tetragonal RuSn2 (I4/mcm, no. 140)
functional: SevenNet-0 (machine-learned potential)
average volume per atom: 20 Å³ per atom
measured: volume = 19.37 Å³/atom (diffraction)

Sc5Bi2As2 (Cmce)
functional: r2SCAN
average volume per atom: 23 Å³ per atom

rhombohedral IrTe6Br3 (R-3c, no. 167)
functional: rev-vdW-DF2
average volume per atom: 31 Å³ per atom

orthorhombic La2BiInO7 (Imma, no. 74)
functional: r2SCAN
average volume per atom: 15 Å³ per atom